Calculations on a (111)-oriented film of Pd6Zn2B (about 9 Å thick (on the ordered crystal's own axes)) with vdW-DF-cx (remark: doubtful) yield a density of states within about 0.2 eV of the Fermi level of 0.239 states/eV per atom.
With DFT-PBEsol, we obtain for MgCd2SnO4 (R3m, #160) (on the lattice of MgCd2ZnO4) a density of states within about 0.2 eV of the Fermi level of 0.164 states/eV per atom.
With BEEF-vdW, we obtain for VWN (Imma, #74) a density of states within about 0.2 eV of the Fermi level of 0.491 states/eV per atom.
With r2SCAN+rVV10, we obtain for LaRh2NiB (P4/mmm, #123) a density of states within about 0.2 eV of the Fermi level of 0.161 states/eV per atom.
With DFT-HSE06, we obtain for ZrAuIn(11-20) (P63/mmc, #194) (7.2 Å film) a density of states within about 0.2 eV of the Fermi level of 0.706 states/eV per atom.
Calculations on Y2SiSe (P4/mmm, #123) (on the lattice of Sc2SiSe) with DFT-HSE06 yield a density of states within about 0.2 eV of the Fermi level of 0.155 states/eV per atom and a mean Fermi velocity of 7.316 10⁵ m/s.
Calculations on MgZrRu4 (F-43m, #216) (+3% biaxial strain in the (001) plane) with DFT (LDA) yield a density of states within about 0.2 eV of the Fermi level of 1.076 states/eV per atom, an energy relative to the unstrained cell of 13.21 meV/atom and a mean in-plane stress, positive in tension of 4.907 GPa.
With DFT-PBEsol, we obtain for YNi2Zn4(001) (P42/mnm, #136) (4.0 Å film) a density of states within about 0.2 eV of the Fermi level of 0.621 states/eV per atom.
Calculations on NiAgCu6 (Pmm2, #25) (+1% biaxial strain in the (010) plane) with DFT-PBEsol yield a density of states within about 0.2 eV of the Fermi level of 0.405 states/eV per atom, an energy relative to the unstrained cell of 2.285 meV/atom and a mean in-plane stress, positive in tension of 2.986 GPa.
Calculations on NiPdSi (P4/nmm, #129) with DFT-HSE06 yield a density of states within about 0.2 eV of the Fermi level of 0.103 states/eV per atom.
With DFT-r2SCAN, we obtain for Ag3Te2(001) (P-421m, #113) (5.1 Å film) a density of states within about 0.2 eV of the Fermi level of 1.040 states/eV per atom.
With AM05, we obtain for Ir2InPb (P4/mmm, #123) a density of states within about 0.2 eV of the Fermi level of 0.365 states/eV per atom and a mean Fermi velocity of 7.056 10⁵ m/s.
Calculations on Ti2PtAl3(010) (Cmmm, #65) (12.0 Å film) with rMS-RPBEl yield a density of states within about 0.2 eV of the Fermi level of 0.772 states/eV per atom.
With vdW-DF3-opt2, we obtain for CoInSi (P21/m, #11) (+2% biaxial strain in the (010) plane) a density of states within about 0.2 eV of the Fermi level of 0.536 states/eV per atom.
With mBEEF, we obtain for Pt2CdGa (P4/mmm) a density of states within about 0.2 eV of the Fermi level of 0.290 states/eV per atom.
Calculations on RbMoTeO6(11-20) (P312, #149) (8.0 Å film) with DFT (LDA) yield a density of states within about 0.2 eV of the Fermi level of 0.237 states/eV per atom.
Calculations on Sc3CoGa3Ge2 (P-62m, #189) with SG4 yield a density of states within about 0.2 eV of the Fermi level of 0.308 states/eV per atom.
Calculations on CoAl4Cu3 (P3m1, #156) with DFT-PBEsol yield a density of states within about 0.2 eV of the Fermi level of 0.413 states/eV per atom, a spin polarisation near the Fermi level of -10.05 % and a largest spin moment on one atom of 0.586 μB.
With DFT-r2SCAN, we obtain for ordered Sn0.5Ge0.125Si0.375 (P3m1, #156) (at 2 GPa) a density of states within about 0.2 eV of the Fermi level of 0.225 states/eV per atom.
With DFT (LDA), we obtain for Al4N2AsSb (P3m1, #156) (at 10 GPa) a density of states within about 0.2 eV of the Fermi level of 0.255 states/eV per atom.
Calculations on platinum dibismuthide(110) (Pnnm, #58) (8.6 Å film) with DFT-HSE06 (remark: doubtful) yield a density of states within about 0.2 eV of the Fermi level of 0.355 states/eV per atom.
With r2SCAN+SOC, we obtain for W3B2(101) (P4/mbm, #127) (9.7 Å film) a density of states within about 0.2 eV of the Fermi level of 0.518 states/eV per atom.
With DFT (LDA), we obtain for ordered Mg0.25Cd0.75Te (C2/m, #12) a density of states within about 0.2 eV of the Fermi level of 0.394 states/eV per atom.
Calculations on La2Ni3 (Cmce, #64) with DFT-r2SCAN yield a density of states within about 0.2 eV of the Fermi level of 0.812 states/eV per atom.
With DFT (LDA), we obtain for ZrPt2Si2 (I4/mmm) a density of states within about 0.2 eV of the Fermi level of 0.655 states/eV per atom.
With DFT (LDA), we obtain for PdPtH6 (R-3) a density of states within about 0.2 eV of the Fermi level of 0.132 states/eV per atom.
Calculations on Y5ScGa2O2 (Amm2) (+4.5% shear strain between [010] and [100]) with GAM yield a density of states within about 0.2 eV of the Fermi level of 0.753 states/eV per atom.
Calculations on Mn3Pt (Pm-3m) (+3% biaxial strain in the (110) plane) with MVS yield a density of states within about 0.2 eV of the Fermi level of 0.818 states/eV per atom, a mean Fermi velocity of 3.358 10⁵ m/s, a spin polarisation near the Fermi level of -46.71 % and a largest spin moment on one atom of 3.574 μB. In experiments on Mn3Pt (Pm-3m), the ordered moment is 3 μB (for Mn, give or take 0.3, at 77 K, by neutron diffraction, on a powder).
Calculations on Ta2Mo3 (I4/mmm, #139) with mBEEF yield a density of states within about 0.2 eV of the Fermi level of 0.483 states/eV per atom.
Calculations on ordered SrZn2Al0.5Ga0.5Ge (Amm2, #38) with vdW-DF-C09 yield a density of states within about 0.2 eV of the Fermi level of 0.222 states/eV per atom.
With TM, we obtain for FeSe (P63/mmc) (remark: not the ground state) a density of states within about 0.2 eV of the Fermi level of 0.852 states/eV per atom, a mean Fermi velocity of 3.546 10⁵ m/s, a spin polarisation near the Fermi level of -48.37 % and a largest spin moment on one atom of 2.786 μB.
With DFT (LDA), we obtain for Y3LuB4 (Cm, #8) (-0.8% biaxial strain in the (001) plane) a density of states within about 0.2 eV of the Fermi level of 0.662 states/eV per atom.